## TiZrHf4S2Se10 (space group #1), (001) biaxial strain, ε = +3%
r²SCAN+D3(BJ) results
a: 7.363 Å
b-axis length: 7.636 Å
unit-cell edge length c: 9.575 Å
ρ: 6.213 g cm⁻³
mean distance to the closest neighbouring atom: 2.592 Å
shortest Zr–neighbor distance in the first coordination shell: 2.660 Å

## K2Rb2Cs2O (space group #142), wavelength: 633, thickness: 10
DFT (r2SCAN) results
reflectance difference between polarizations at 633 nm: 27 points
spectrally averaged (400–700 nm) volume-normalised absorption of a small nanosphere in water: 15.6 μm² per μm³
spectrally averaged (700–1350 nm) volume-normalised absorption of a small nanosphere in water: 62.1 μm² per μm³
⟨ε_2^inter⟩ (λ = 800–2500 nm): 6.1

## SnHgTl2Se4 (space group #121)
r²SCAN+rVV10 results
calculated energy band gap: 0.81 eV
measured: band gap = 1.26 eV

## C24H30O18P6Tb2 (space group #2)
r²SCAN+rVV10 results
electron effective mass at 8° from the a axis: 1.4 m₀
effective electron mass at 18° to the b* axis: 4.3 m₀